* orthorhombic SiSe2 (Ibam), at 2 GPa: r2SCAN+D3(BJ) (remark: doubtful: two programs disagree under rev-vdW-DF2) unit-cell parameter b 9.133 Å, ΔV/V -10.43 % [measured: SiSe2 (Ibam): b = 9.68 Å (quoted from Pearson's Handbook, on the paper's own axes)]